DFT results

Compound & Symmetry & experimental value & Theory & Remark & Electrical resistivity at 300 K [μΩ cm] \\
\hline
Nb2AuSn & I4/mmm & - & PBEsol + SOC & - & 14 \\
Co2TiGe & Fm-3m & - & PBEsol & - & 42 \\
MgWPd6 & P4/mmm & - & PBEsol & doubtful & 38 \\
Zr3CN2 & P-62m & - & PBEsol & - & 72 \\
SrCuGe & P63/mmc & - & PBEsol & - & 30 \\
W2IrPt & Pmmm & - & PBEsol & - & 18 \\
V2AlC & R-3m & V2AlC (P63/mmc): resistivity 26 μΩ cm (295 K) & PBEsol & - & 32 \\
WMo3 & P4/nmm & - & r2SCAN & - & 6 \\
Ta2V3Si & P63/mmc & - & r2SCAN & - & 74 \\
Cu3SbSe4 & I-42m & - & r2SCAN & - & 73 \\